rock-salt NaH by GGA-PBEsol (remark: without LO-TO splitting) -> ω_max(Γ) 527 1/cm [expt.: highest zone-centre phonon = 500.3 cm⁻¹ (powder, zone-centre TO phonon)]
Sc4C3 (R-3m, rhombohedral) by PET-OMat-S+D3(BJ) (machine-learned potential) (remark: without LO-TO splitting) -> ω_max(Γ) 601 1/cm